First-principles data

We ran r²SCAN+rVV10 on K2AgAlAs2 (Ibam) and found that its magnetic moment is 0.00 Bohr magnetons per atom.
When YSc2AlN4 (Cmmm) is calculated with r²SCAN (remark: doubtful), the electron effective mass m* is 0.30 m₀.
When Pb1 Sc1 Se2 (P4/mmm) is calculated with GGA-PBE, the V/N is 25.5 Å³/atom.
We ran a learned potential, Reuss's bound at 300 K, on a structure that the potential relaxed and DFT didn't on merwinite (tricalcium magnesium disilicate) and found that its K_R (300 K, MLIP) is 100.7 GPa.
When H3 K1 Zn1 (R3m) is calculated with at 0 K, r²SCAN, the max. clamped EO coefficient r_ij is 10.32 pm/V, the maximum clamped electro-optic figure of merit n³r is 50.8 pm/V and the maximum ratio of clamped n³r to the dielectric constant in the field direction is 8.10 pm/V.
When CuSeO4 (phase not stated) is measured, the formation enthalpy is -114.36 kcal/mol, or -0.82652 eV/atom (298 K). When cupric selenate (P4/n) is calculated with r²SCAN, the formation enthalpy is -0.65 eV atom⁻¹.
When ordered InSe₀.₅S₀.₅ (P6₃mc) is calculated with PBE+D3(BJ), the formation enthalpy is -0.52 eV atom⁻¹.
In experiments on CdF2 (Fm-3m), the smallest direct gap is 8.4 eV. When fluorite cadmium difluoride is calculated with AM05, the calculated minimum direct band gap is 3.523 eV.
Measurements on KNbO3 (R3m) at ambient pressure find a highest zone-centre phonon of 600 cm⁻¹ (A1(TO) frequency). We ran GGA-PBEsol on rhombohedral perovskite potassium metaniobate (external pressure of 6 GPa) (remark: without LO-TO splitting) and found that its highest optical phonon frequency at Γ is 571 1/cm.
As measured, unstrained TaC (Fm-3m) has a volume of 11.04 Å³/atom (diffraction). When B1 tantalum(IV) carbide (+2.4% strain applied along the [001] axis) is calculated with GGA-PBEsol, the V/N is 11.1 Å³/atom.
When Pb1 Rh3 Te2 Tl1 (R3̄m) is calculated with r²SCAN, the mass density is 10.65 g/cc, the cohesive energy is 3.88 eV atom⁻¹ and the N(E_F) is 0.24 per eV per atom.
In the lab, unstrained C (diamond, Fd-3m) shows a highest zone-centre phonon of 1332 cm⁻¹ (single crystal, T2g, Raman). We ran PET-OMAD-S (machine-learned potential) on carbon (Fd3̄m) (+1.6% strain applied along the [001] axis) (remark: without LO-TO splitting) and found that its highest optical phonon frequency at Γ is 1274 1/cm.